{"formula": "ordered Hg₀.₂₅Zn₀.₇₅Te", "sg": "P4̄3m, No. 215", "xc": "hybrid DFT (HSE06)", "theoretical minimum vertical band gap [eV]": 1.492}
{"formula": "Ba₂ZrGeO₆", "sg": "P4/mmm, No. 123", "xc": "GW (G₀W₀@HSE06)", "theoretical minimum vertical band gap [eV]": 5.839, "median energy of optical transitions [eV]": 11.82}
{"formula": "In₃Ga₃Sb₂P₄", "sg": "Cm, No. 8", "case": "+1.6% biaxial strain in the (001) plane, other dimensions held", "xc": "hybrid DFT (HSE06)", "theoretical minimum vertical band gap [eV]": 0.624}
{"formula": "rhombohedral BiAlO₃", "sg": "R3c, No. 161", "xc": "evGW0@PBEsol", "theoretical minimum vertical band gap [eV]": 4.082}
{"formula": "YScAl₂N₄", "sg": "I4̄m2, No. 119", "xc": "hybrid DFT (HSE06)", "theoretical minimum vertical band gap [eV]": 2.118, "median energy of optical transitions [eV]": 8.105}
{"formula": "LiHg₂BSe₄", "sg": "I4̄, No. 82", "case": "-1.5% biaxial strain in the (001) plane", "xc": "optB88-vdW", "theoretical minimum vertical band gap [eV]": 0.764}
{"formula": "MgIn₂SeS₃", "sg": "P1, No. 1", "case": "+2.4% uniaxial strain along [100]", "xc": "hybrid DFT (HSE06)", "theoretical minimum vertical band gap [eV]": 2.740}
{"formula": "zinc germanate (Zn₂GeO₄)", "sg": "I4̄2m, No. 121", "case": "on the lattice of Zn2SiO4", "experiment": "unstrained Zn2GeO4 (R-3): band gap = 4.68 eV", "xc": "r²SCAN0", "theoretical minimum vertical band gap [eV]": 5.188}
{"formula": "TaMoSe₄", "sg": "Cm, No. 8", "case": "two-dimensional crystal, 2 layers", "xc": "HSE06+D3(BJ)", "theoretical minimum vertical band gap [eV]": 0.338}
{"formula": "alpha-Bi₂SeO₅", "case": "-1.6% biaxial strain in the (100) plane", "xc": "r²SCAN+D3(BJ)", "theoretical minimum vertical band gap [eV]": 3.363}
{"formula": "MgGeF4", "sg": "P1", "case": "sheet, 1 layer", "xc": "hybrid DFT (HSE06)", "theoretical minimum vertical band gap [eV]": 6.742}
{"formula": "ordered In₁.₅Ga₀.₅O₃", "sg": "R3, No. 146", "xc": "rSCAN", "theoretical minimum vertical band gap [eV]": 2.138}
{"formula": "Sc₂InAlN₄", "sg": "P2/m, No. 10", "xc": "DFT-PBEsol", "theoretical minimum vertical band gap [eV]": 1.468}
{"formula": "rhombohedral perovskite potassium niobium oxide", "xc": "GW (G₀W₀@PBE)", "theoretical minimum vertical band gap [eV]": 4.576}
{"formula": "CsK₃AuCl₃", "sg": "Pm3̄m, No. 221", "case": "+3% biaxial strain in the (111) plane", "xc": "SCAN+rVV10", "theoretical minimum vertical band gap [eV]": 4.414}
{"formula": "chalcopyrite lithium indium selenide", "experiment": "LiInSe2 (orthorhombic, Pna21): band gap = 2.86 eV (direct)", "xc": "hybrid DFT (HSE06)", "theoretical minimum vertical band gap [eV]": 2.574}
{"formula": "perovskite cadmium titanium oxide", "sg": "Pnma, No. 62", "case": "+0.8% uniaxial strain along [001]", "experiment": "unstrained CdTiO3 (Pnma): band gap = 2.8 eV (powder, diffuse reflectance)", "xc": "GW (G₀W₀@PBE)", "theoretical minimum vertical band gap [eV]": 3.605, "median energy of optical transitions [eV]": 6.804}
{"formula": "bismuth niobate (BiNbO₄)", "sg": "Cmc2₁, No. 36", "case": "-1% biaxial strain in the (001) plane", "experiment": "BiNbO4 (P-1): optical gap = 3.36 eV (at an unstated temperature, by diffuse reflectance, on a polycrystal)", "xc": "AM05", "theoretical minimum vertical band gap [eV]": 2.747}
{"formula": "Cu₂HgTiS₄", "sg": "I4̄2m, No. 121", "case": "+2.25% uniaxial strain along [100], other dimensions held", "xc": "hybrid DFT (HSE06)", "theoretical minimum vertical band gap [eV]": 1.446, "hole effective mass (harmonic mean over directions) [m_e]": 0.738, "strain energy [meV/atom]": 1.831, "applied uniaxial stress (σ > 0 for tension) [GPa]": 1.941}
{"formula": "Cu₂ZnGeTe₄", "sg": "I4̄, No. 82", "case": "+1.5% uniaxial strain along [001], other dimensions held", "xc": "HSE12", "theoretical minimum vertical band gap [eV]": 0.949}
{"formula": "Rb₂TiClBr₅", "sg": "I4mm, No. 107", "xc": "hybrid DFT (HSE06)", "theoretical minimum vertical band gap [eV]": 2.755, "median energy of optical transitions [eV]": 8.602}
{"formula": "Li₁₀N₃Br", "sg": "P6̄m2, No. 187", "case": "+2% biaxial strain in the (0001) plane", "xc": "DSH", "theoretical minimum vertical band gap [eV]": 3.499}
{"formula": "ZnSnGePAs", "sg": "P1, No. 1", "xc": "hybrid DFT (HSE06)", "theoretical minimum vertical band gap [eV]": 0.683}
{"formula": "LiTiPdAl", "sg": "F4̄3m, No. 216", "xc": "sX-LDA", "theoretical minimum vertical band gap [eV]": 1.182}